Simulation summary

## FrMnVF₆ (space group No. 74)
r2SCAN+U results
Curie Weiss temperature: -18 K

## TiMn (space group No. 221)
r2SCAN+DMFT at 600 K with a fixed double counting results
paramagnet's gap in DMFT's optics: 0.0 eV
reflectance at 5000 nm by DMFT: 95 %
solar absorptance of a flat surface by DMFT: 39 %

## Rh₄PtNi (space group No. 6)
MACE-MPA-0 (machine-learned potential) results
lowest optical phonon at the zone centre (negative if imaginary): 79.49 cm⁻¹

## CaGa₂Se₄ (space group No. 70), Ca-site La, 8a (0.12, 0.12, 0.12)
r2SCAN with HSE06 band edges results
remark: further charges may be stable
transition level above valence band (+1/-1): 2.64 eV
transition level below conduction band (+1/-1): 0.39 eV

## TaRu(111)/monoclinic HfO₂(111)
r2SCAN+rVV10 results
remark: this method failed a lab check: work of separation
work of separation: 2.46 J/m²

## Ni₃Cr₁₀O₁₈ (space group No. 147)
r2SCAN+U results
volume: 9.7 Å³ per atom

## Fe₅Co₂ (space group No. 166)
r²SCAN results
density: 8.19 g/cm³
energy above competing phases: -2 meV/atom
cohesive energy: 4.83 eV/atom
states at Fermi level: 0.29 per eV per atom

## FeNi₂Cu (space group No. 139)
r2SCAN with spin–orbit coupling results
spin magnetisation: 1.11 T

## PtPd₂Ga (space group No. 69)
HSE results
formation energy: -0.63 eV per atom

## C₆H₃ClN₂O₄ (space group No. 19)
r2SCAN+rVV10 results
volume: 11.6 Å³ per atom
observed: volume 12.14 Å³/atom (150 K, diffraction)

## Sr2Rh3ZnSn4 (space group P-4m2)
r²SCAN results
absorption of a small sphere in water (400 to 700 nm): 30 μm²/μm³
absorption of a small sphere in water (700 to 1350 nm): 6.3 μm²/μm³

## BaCaMgSbP (space group Cmc21), Ca vacancy
r2SCAN+rVV10 with HSE06 band edges results
remark: further charges may be stable
transition level above valence band (+2/0): 0.13 eV
transition level below conduction band (+2/0): 1.16 eV
transition level above valence band (0/-2): 0.22 eV
transition level below conduction band (0/-2): 1.07 eV

## Ta₄Rh₃ (space group No. 191)
r²SCAN results
permittivity at 633 nm (ε1): -0.76
permittivity at 633 nm (ε2): 36

## Ag₂Cr₂GeS₆ (space group No. 12), (010)-oriented surface, half a plane of GeS₂ termination above AgCr, from the bulk band edges
r²SCAN results
surface ionization energy: 6.37 eV

## YMnAl (space group Imma)
r²SCAN results
permittivity at 633 nm (ε1): -3.9
permittivity at 633 nm (ε2): 16

## Sr2PdSn (space group Amm2)
r²SCAN results
field gradient Vzz (Pd): -11.0 ×10²¹ V/m²
field gradient's asymmetry (Pd): 0.09
quadrupole coupling size (Pd): 175 MHz
highest NQR line (Pd): 52.5 MHz
field gradient Vzz (Sn): -8.26 ×10²¹ V/m²
field gradient's asymmetry (Sn): 0.25

## C₁₂H₁₈ClNO₂ (space group No. 4)
r2SCAN+rVV10 results
electrons per atom (filled shells, N 2p): 3.9
band centre from the valence band top (filled shells, N 2p): -7.34 eV
electrons per atom (filled shells, Cl 3p): 5.7
band centre from the valence band top (filled shells, Cl 3p): -0.64 eV

## FePO₄-II
r2SCAN+U results
volume: 10.8 Å³ per atom
observed: FePO4 (P3121): volume 13.73 Å³/atom (diffraction)

## Nb₅Te₄/SiGe(001) Schottky junction
r2SCAN with HSE06 band edges results
remark: this method failed its lab check
electron barrier: 0.60 eV
hole barrier: 0.44 eV

## BaSrGa2 (space group P4/mmm)
GGA-PBEsol results
remark: without LO-TO splitting
highest zone-center phonon frequency: 130 cm⁻¹

## KAgP2O6 (space group P21/c), at 300 K
r²SCAN results
median speed (heat carriers): 1.7 km/s
median lifetime (heat carriers): 2.6 ps

## amorphous Si₀.₉Sc₀.₁O₁.₉₅/GaN gate stack
r2SCAN with hybrid band edges results
remark: a learned potential made the glass
hole barrier: 2.04 eV

## LiHgPd₂F₈ (space group No. 12)
r²SCAN results
field gradient Vzz (Li): -0.054 ×10²¹ V/m²
quadrupole coupling size (Li): 0.052 MHz
highest NQR line (Li): 0.027 MHz

## AcNbVO6 (space group C2)
r2SCAN+U results
field gradient Vzz (Ac): -15.6 ×10²¹ V/m²
field gradient's asymmetry (Ac): 0.28
field gradient Vzz (Nb): -6.12 ×10²¹ V/m²
field gradient's asymmetry (Nb): 0.63
quadrupole coupling size (Nb): 47.4 MHz
highest NQR line (Nb): 7.64 MHz